Simulation summary

Within DFT-PBEsol, CuTlGeS₄ (No. 82) is found to have a bulk modulus B of 37 GPa. Within DFT-r2SCAN, MgRh2Ga (P4/mmm) is found to have a real dielectric function ε1(633 nm) of -0.74 and an Im(ε) at 633 nm of 16. MoNi (Pmma) was studied in revTPSS (remark: doubtful), where its ⟨vF⟩ equals 3.248 10⁵ m/s. Within DFT-HSE06, NaCaHgSb (F-43m) is found to have a calculated smallest direct gap of 0.67 eV, a calculated Eg (with SOC) of 0.43 eV and a calculated smallest direct gap including spin–orbit coupling (SOC) of 0.43 eV. Within DFT-r2SCAN, Pd3S (Cmcm) is found to have a dν/dP of the highest-wavenumber mode of 5.6 cm-1/GPa, a γi of the highest-frequency mode of 1.64, a min. Grüneisen γ (modes ≥ 50 cm-1) of 0.4 and a bulk modulus of elasticity of 106 GPa. MgHgSe₂ (No. 33) was studied in r2SCAN+rVV10, where its CBM effective mass equals 0.15 m_e. As measured, Zn0.40Cd0.60Te (alloy, F-43m) has a band gap of 1.84 eV (film, 4.5 K, exciton photoluminescence plus binding energy). Within TASK, Cd3Zn2Te5 (R3m) is found to have a calculated band gap Eg of 1.94 eV. Within r2SCAN+rVV10, (SiO₂)₀.₆₉(ZnO)₀.₃₁ glass (remark: a learned potential made the glass; this method failed its lab check; its conductivities tend to be low) is found to have an AF thermal conductivity at 100 K of 0.392 W/mK, an AF thermal conductivity at 150 K of 0.520 W/mK, an AF thermal conductivity at 200 K of 0.608 W/mK, an AF thermal conductivity at 250 K of 0.671 W/mK, an AF thermal conductivity at 400 K of 0.785 W/mK and an AF thermal conductivity at 500 K of 0.827 W/mK.